When orthorhombic BaSi2 (Pnma) (-2% uniaxial strain along [010]) is calculated with PBEsol, the atomic volume is 28 A^3/atom. Experiment gives unstrained BaSi2 (Pnma) a volume of 29.03 Å³/atom (diffraction).

We ran r²SCAN on FeH6InK (P312) and found that its E above hull is 30 meV atom⁻¹, its energy of cohesion is 2.51 eV per atom and its ρ is 3.38 g cm⁻³.

We ran r2SCAN+rVV10 on a-SiB5.6C13.4 (density 2.778 g/cm³) (remark: a learned potential made the glass) and found that its Cahill-Pohl minimum thermal conductivity at 300 K is 1.9 W/mK, its high-temperature minimum thermal conductivity (Cahill model) is 4.1 W/mK, its longitudinal acoustic (LA) sound velocity v_LA is 13.1 km/s and its S-wave velocity is 7.68 km/s.

We ran r²SCAN on NiTi3Zn2 (P4mm) and found that its net magnetic moment μ is 0.0 Bohr magnetons per atom.

When GeIr2Mg2 (P4/mbm) is calculated with r²SCAN, the reflectance at a wavelength of 450 nm is 45 %, the reflectance at a wavelength of 550 nm is 56 %, the reflectance at a wavelength of 633 nm is 52 % and the reflectance at a wavelength of 650 nm is 50 %.

We ran r²SCAN on HfMg4N4 (P-3) and found that its enthalpy of formation is -1.2 eV per atom.

When Au2InSn (Pm) is calculated with r²SCAN, the intraband plasma frequency is 7.61 eV, the RMS Fermi velocity is 12.1 ×10⁵ m/s, the figure of merit ρ_0λ is 10.8 ×10⁻¹⁶ Ω m², the smallest principal plasma frequency is 6.96 eV, the largest principal value of ω_p is 8.26 eV and the ρλ along the most favorable axis is 9.39 ×10⁻¹⁶ Ω m².

When BaBiFeLaO6 (Cm) is calculated with HSE06, the calculated energy band gap is 0.0 eV.

When Fe6NiV5 (Immm) is calculated with r²SCAN, the on-site magnetic moment m_Ni is 0.63 μ_B.

We ran r2SCAN+D3(BJ) on C23H12F3NO6Se4 (P-1) and found that its hole effective mass m_h* harmonically averaged over directions is 3.131 m0.

We ran r²SCAN on Ag2Zr (Cmcm) and found that its Zr 4d orbital occupancy per atom is 3.2, its DOS-weighted average of E − E_F over occupied Zr 4d states is -2.18 eV, its Ag 4d orbital occupancy per atom is 9.7 and its DOS-weighted average of E − E_F over occupied Ag 4d states is -5.52 eV.

We ran r²SCAN on Ga2MgPd2Zr (P-3m1) and found that its intraband plasma frequency is 5.54 eV, its RMS Fermi velocity is 6.14 ×10⁵ m/s, its figure of merit ρ_0λ is 10.3 ×10⁻¹⁶ Ω m², its smallest principal plasma frequency is 5.25 eV, its largest principal value of ω_p is 6.07 eV and its ρλ along the most favorable axis is 8.58 ×10⁻¹⁶ Ω m².